Computed values

r2SCAN+U run on orthorhombic FeNiBr2Cl2 in #74 finished: calculated band gap = 2.2 eV
TASK run on cubic potassium tantalum oxide finished: calculated band gap = 3.2 eV [experiment: band gap 3.42 eV]
DFT-HSE06 run on ZrTc2Te in Fm-3m finished: calculated band gap = 0.0 eV
DFT-r2SCAN run on orthorhombic MoTi3 in #63 finished: calculated band gap = 0.0 eV
DFT-r2SCAN run on CsRbAu2H4 in R-3m finished: calculated band gap = 3.4 eV
DFT-r2SCAN run on tetragonal Cd4Pd2MgCa3 in #127 finished: calculated band gap = 0.0 eV
DFT-HSE06 run on orthorhombic CaBa2F6 in #71 finished: calculated band gap = 8.7 eV
DFT-r2SCAN run on BaHgBi in P63/mmc finished: calculated band gap = 0.0 eV
mBJ run on gallium monoarsenide, +4.5% biaxial strain in the (001) plane finished: calculated band gap = 0.9 eV [experiment: unstrained GaAs (F-43m): band gap 1.43 eV (bulk)]
rev-vdW-DF2 run on TaNbRu2 in P4/mmm finished: calculated band gap = 0.0 eV
HSE06+D3 run on rhombohedral AlBiTe in #166 finished: calculated band gap = 0.2 eV
DFT-HSE06 run on rhombohedral GaZn3LuO6 in #160 finished: calculated band gap = 3.3 eV
DFT-HSE06 run on orthorhombic SnLi2Se3 in #44 finished: calculated band gap = 1.9 eV
HSE06@PBE run on BiSbS3 in C2/m, sheet, 2 layers finished: calculated band gap = 1.4 eV
DFT-PBEsol run on rock-salt scandium(III) nitride, +1.6% uniaxial strain along [110] finished: calculated band gap = 0.0 eV [experiment: unstrained ScN (Fm-3m): band gap 0.9 eV]
DFT (LDA) run on Ga4As3Sb in P3m1 finished: calculated band gap = 0.0 eV [experiment: GaAs0.75Sb0.25 (alloy, F-43m): band gap 1.08 eV (film, 300 K, photoemission)]
DFT-PBE run on monoclinic SnPb4S2Te3 in #12 (remark: doubtful: so small a gap may close between the k-points) finished: calculated band gap = 0.1 eV
DFT-PBE run on aluminium nitride, +2.4% uniaxial strain along [1-100] finished: calculated band gap = 3.8 eV [experiment: unstrained AlN (P63mc): band gap 6.02 eV]
r2SCAN+rVV10 run on tetragonal RuNaP in #129 finished: calculated band gap = 0.0 eV
PBE0@PBE run on Na2O in Fm-3m, at 5 GPa finished: calculated band gap = 4.6 eV
DFT (LDA) run on GaAl3N4 in P-4m2 finished: calculated band gap = 3.2 eV [experiment: Al0.75Ga0.25N (alloy, wurtzite, P63mc): band gap 5.25 eV (film, 300 K, deep-UV photoluminescence)]
DFT-HSE06 run on K2Be2TeS4 in C2/m finished: calculated band gap = 2.5 eV
DFT-r2SCAN run on hexagonal LaSbTeO6 in #182 finished: calculated band gap = 2.7 eV
HSE06@PBE run on CuAu-ordered GaInP2 finished: calculated band gap = 1.8 eV [experiment: GaInP2 (phase not stated): band gap 1.86 eV (lattice-matched to GaAs; varies with ordering)]
DFT-r2SCAN run on monoclinic LiAlTe2O6 in #14 finished: calculated band gap = 3.7 eV
GW (G0W0@r2SCAN) run on tetragonal SnBa2Si2O8 in #100 finished: calculated band gap = 5.6 eV
r2SCAN+rVV10 run on orthorhombic potassium tribromide in #62 finished: calculated band gap = 2.4 eV
HSE06@PBE run on cristobalite-type boron orthophosphate in #82, +3% biaxial strain in the (100) plane, other dimensions held finished: calculated band gap = 9.0 eV
DFT-r2SCAN run on La3Ti2N6 in I4/mmm finished: calculated band gap = 0.0 eV
DFT-r2SCAN run on tetragonal UAsS in #139 finished: calculated band gap = 0.0 eV [experiment: UAsS (P4/nmm): band gap 0 eV (a metal, no gap)]
DFT-HSE06 run on rhombohedral Al2MgP2 in #166 finished: calculated band gap = 0.6 eV
DFT-HSE06 run on monoclinic TlGe3TeI5 in #6 finished: calculated band gap = 1.8 eV